Crystal; Symmetry; Case; Method; Remark; Result; experiment
yavapaiite-type BaGe(PO₄)₂; -; substitutional K impurity at the Ba site (K_Ba); r2SCAN with HSE06 band edges; further charges may be stable; "zero phonon line (electron capture at charge 0) 5.23 eV; relaxation energy (electron capture at charge 0) 1.34 eV; mean phonon energy (electron capture at charge 0) 84 meV; lower bound on the Huang Rhys factor (electron capture at charge 0) 15.9; classical barrier to nonradiative capture (electron capture at charge 0) 2.83 eV; emission peak if radiative (electron capture at charge 0) 3.89 eV"; -
anti-bixbyite Be₃N₂; -; mobile holes (h⁺); HSE06 + SOC; -; "Seebeck coefficient at 600 K (doping 1e+18 per cm³) 728 μV/K; Seebeck coefficient at 600 K (doping 1e+19 per cm³) 530 μV/K; Seebeck coefficient at 600 K (doping 1e+20 per cm³) 333 μV/K; Seebeck coefficient at 600 K (doping 1e+21 per cm³) 148 μV/K"; -
MoO₃; Pna2₁, No. 33; O self-interstitial (Oᵢ); r2SCAN with HSE06 band edges; -; "zero phonon line (hole capture at charge 0) 1.88 eV; relaxation energy (hole capture at charge 0) 1.20 eV; mean phonon energy (hole capture at charge 0) 54 meV; lower bound on the Huang Rhys factor (hole capture at charge 0) 22.1; classical barrier to nonradiative capture (hole capture at charge 0) 0.10 eV; emission peak if radiative (hole capture at charge 0) 0.68 eV"; -
Ca₂Mg₂In₂N; I4₁/amd, No. 141; -; r²SCAN; -; mean interband ε2 from 800 to 2500 nm 12; -
NH₄HPO₃F; P1̄, No. 2; -; r2SCAN+rVV10; -; "electron mass (at 15° from [11−1]) 0.51 m_e; electron mass (at 13° from [1−10]) 0.52 m_e; electron mass (at 16° from [101]) 0.54 m_e"; -
Ba2InTiS5; Cmc21; -; r2SCAN+rVV10; -; calculated band gap 0.83 eV; -
In6O3N2; C2/m; -; GGA-PBEsol; -; lowest optical phonon at the zone centre (negative if imaginary) -259.5 cm⁻¹; -
ZrGe; Cmcm, No. 63; (001)-plane biaxial strain: +3%, cell clamped out of plane; GGA-PBEsol; -; lowest optical phonon at the zone centre (negative if imaginary) 87.79 cm⁻¹; -
MgPd₂Ga; Fm3̄m, No. 225; -; WC; -; "density of states within about 0.2 eV of the Fermi level 0.387 states/eV per atom; mean Fermi velocity 8.843 10⁵ m/s"; -
Ag₃NO₃Se; R3c, No. 161; substitutional Br impurity at the O site (Br_O), on 1 of 12 sublattice sites; r²SCAN; -; "mean distance from the doped site to its nearest neighbour 2.496 Å; change in volume per atom 6.243 %"; -
HfNbNi₂; Pmmn, No. 59; -; r²SCAN; -; energy of formation -0.30 eV per atom; -
TlSe-type InGaSe2; I4/mcm; -; GGA-PBEsol; doubtful; lowest optical phonon at the zone centre (negative if imaginary) -37.57 cm⁻¹; -
Mg3TeO6; R3; Cl on O's site, site 9b at 0.05 0.37 0.28; r2SCAN with HSE06 band edges; -; "zero phonon line (hole capture at charge 0) 4.02 eV; relaxation energy (hole capture at charge 0) 1.44 eV; mean phonon energy (hole capture at charge 0) 65 meV; lower bound on the Huang Rhys factor (hole capture at charge 0) 22.1; classical barrier to nonradiative capture (hole capture at charge 0) 1.16 eV; emission peak if radiative (hole capture at charge 0) 2.58 eV"; -
Cs₅Nb₂S₄Cl₉; Immm, No. 71; vacant Nb site (Va_Nb); r2SCAN+rVV10 with HSE06 band edges; further charges may be stable; "unpaired electrons (charge 0) 1; unpaired electrons (charge -1) 0.00; unpaired electrons (charge -2) 1; unpaired electrons (charge -3) 0.00"; -
Fm3̄m Ag(100)/C2/m TaSb₂(201̄); -; -; r2SCAN+rVV10; -; "work of separation 1.57 J/m²; shortest distance across 2.66 Å; contact potential -0.588 eV"; -
anatase HfO₂; -; -; optB88-vdW; -; lowest optical phonon at the zone centre (negative if imaginary) 114.5 cm⁻¹; -
A15 V3Ge; Pm-3n; Nb substituting for Ge, 1 in 8; r²SCAN; -; "lattice constant a 4.751 Å; mean distance from the doped site to its 12 nearest neighbours 2.696 Å; change in volume per atom 0.987 %"; -
alpha-CaCr₂O₄; -; T = 600 K; r2SCAN+U; -; "lattice thermal conductivity 8.7 W/(m K); isotopically pure lattice thermal conductivity 8.8 W/(m K); lattice thermal conductivity in 100 nm grains 6.5 W/(m K); lattice thermal diffusivity 2.7 mm²/s; isochoric heat capacity 3.26 MJ/(m³ K); heat capacity weighted anharmonic linewidth percent of frequency 1.7"; -
La₃MgIr; P1̄, No. 2; Mössbauer hyperfine parameters of 193Ir; r²SCAN; -; isomer shift against Ir metal (Ir) 2.96 mm/s; -
BaRh₂Sn₂; I4/mmm, No. 139; -; r²SCAN; -; "interband ε2 (3 eV) 7.7; interband ε2 (5 eV) 5.2"; -
Mn₂RhSi; I4̄m2, No. 119; -; r²SCAN; -; "states at the Fermi level per eV per atom of its element (Mn 3d) 0.56; states at the Fermi level per eV per atom of its element (Rh 4d) 0.39; states at the Fermi level per eV per atom of its element (Si 3p) 0.29"; -
GeTeSe; Immm, No. 71; mobile holes (h⁺); r2SCAN + SOC; The undoped crystal's own electrons and holes change the coefficient by 10 μV/K or more up to 10²¹ per cm³ at 300 K, up to 10²¹ at 600 K and up to 10²¹ at 900 K, and the second set's often at heavier doping and lower temperature too. Those values hang on the overlap, and on giving electrons and holes the same relaxation time. r2SCAN can close a real gap; "highest power factor over relaxation time (300 K) 1.1 ×10¹⁰ W/(m K² s); highest power factor over relaxation time (600 K) 3.6 ×10¹⁰ W/(m K² s); highest power factor over relaxation time (900 K) 6.7 ×10¹⁰ W/(m K² s)"; -
Na₃WF₇; Cm, No. 8; -; r2SCAN+U; -; calculated band gap 3.97 eV; -
ZrNb₅; Cmmm, No. 65; -; r²SCAN; -; "reflectance (450 nm) 54 %; reflectance (550 nm) 53 %; reflectance (633 nm) 58 %; reflectance (650 nm) 59 %"; -
IrPt₂Cu; Cmmm, No. 65; -; r²SCAN; -; "unscreened plasma energy of free electrons 7.52 eV; least unscreened plasma energy over polarisations 6.97 eV; plasmonic quality −ε1/ε2 at 633 nm 0.88; sunlight absorbed by an opaque piece 23 %; daylight through a 10 nm film 19 %; width of hyperbolic range 0.00 eV"; -
RbZnNpS₃; Cmcm, No. 63; -; HSE; -; calculated band gap 2.33 eV; -
HgCdTe₂; Pmn2₁, No. 31; conduction electrons; r2SCAN + SOC; The undoped crystal's own electrons and holes change the coefficient by 10 μV/K or more up to 10¹⁸ per cm³ at 600 K and up to 10¹⁸ at 900 K, and the second set's often at heavier doping and lower temperature too. Those values hang on the gap, and on giving electrons and holes the same relaxation time. r2SCAN usually makes a gap too narrow. HSE06 gives these bands a gap of 0.45 eV; "highest power factor over relaxation time (300 K) 0.52 ×10¹⁰ W/(m K² s); highest power factor over relaxation time (600 K) 1.8 ×10¹⁰ W/(m K² s); highest power factor over relaxation time (900 K) 3.6 ×10¹⁰ W/(m K² s)"; -
K2NiF4-type Ba₂ZrS₄; -; -; MS2; -; energy of formation -2.11 eV per atom; -
Fe₂Ni₃; Fdd2, No. 43; -; r²SCAN; -; "magnetisation 1.70 T; spin polarisation at Fermi level -54 %"; Fe0.4Ni0.6 (alloy, Fm-3m): saturation moment per atom = 1.5 μB (magnetisation)
TiNiIn5; P4/mmm; -; r²SCAN; -; lowest optical phonon at the zone centre (negative if imaginary) 74.12 cm⁻¹; -
RbZnFe2Br8; C2/m; -; r2SCAN+U+rVV10; -; volume 31.1 Å³ per atom; -
Y₅Ge₂Te₂; Cmce, No. 64; -; r2SCAN+rVV10; -; energy of formation -1.23 eV per atom; -